crystal	space group	system	functional	remark	computed energy gap [eV]	expt.
ordered LiTa₀.₅Nb₀.₅O₃	R3	under biaxial strain of +2% in the (0001) plane	DFT (PBEsol)	-	3.9	-
Cu₃Ga₃Se₄S₂	C222	-	HSE06 hybrid DFT	-	1.5	-
double perovskite La2CoFeO6	P21/c	-	r2SCAN meta-GGA	-	0.8	-
manganese(II) iodide	Pna2₁	-	r²SCAN+U+rVV10	-	3.5	MnI2 (P-3m1): band gap = 4.4 eV (film, 1 layer, scanning tunnelling microscopy and spectroscopy)
Cs₂ZnTe₂	Ibam	-	HSE06 hybrid DFT	-	3.0	-
Ga3AlN4	Cm	(010) surface, 4.7 Å film	HSE06@PBE	-	2.7	Ga3AlN4 (alloy, P63mc): band gap = 3.95 eV (film, 106 nm, 300 K, spectroscopic ellipsometry)
ordered Si₀.₅Sn₀.₅	P6₃mc	under biaxial strain of +2.25% in the (0001) plane	DFT (PBEsol)	-	0.0	-
Ca₃ZnSi₅O₁₄	P321	-	HSE06 hybrid DFT	-	6.1	-
Rh₃SeI₇	P3m1	-	r²SCAN+rVV10	-	0.8	-
ordered CsIn₀.₅Ga₀.₅H₂	Pmma	-	HSE06 hybrid DFT	-	0.9	-
Na₂Al₂O(BO₃)₂	P312	-	HSE06 hybrid DFT	-	6.1	-
Ca₄GaSb	R3̄m	-	LDA (VWN)	-	0.0	-
niobium dioxide (100) surface	C2/m	18.5 Å thin film	DFT-LDA	-	0.0	bulk NbO2 (I41/a): band gap = 0.88 eV
zinc-blende InP	F-43m	+2% uniaxial strain along [111]	DFT-LDA	-	0.5	unstrained InP (F-43m): band gap = 1.35 eV (300 K)
KReO₂(CN)₂	P4/mmm	-	r2SCAN meta-GGA	-	0.0	-
TiMoC	R3m	-	RPBE	-	0.0	-
MoBeZn	Imma	-	DFT (PBE)	-	0.0	-
Rb7Ag3W2O8	Cm	-	HSE06 hybrid DFT	-	1.1	-
MnCoTi₂O₆	R3	-	DFT (PBEsol)	not the ground state	0.0	-
ordered HgTe₀.₅Se₀.₅	P4̄m2	-	PBE+D3(BJ)	-	0.0	-
PbBr2	-	sheet, two layers, parallel, Br over a deeper Br	optB88-vdW	-	2.6	-
InGaAlN3	P3m1	-	HSE06@PBE	-	1.9	-
Li₄NiFeO₆	C2	-	r²SCAN+U	-	1.4	-
sulvanite Cu₃NbTe₄	-	-	HSE06 hybrid DFT	-	1.5	-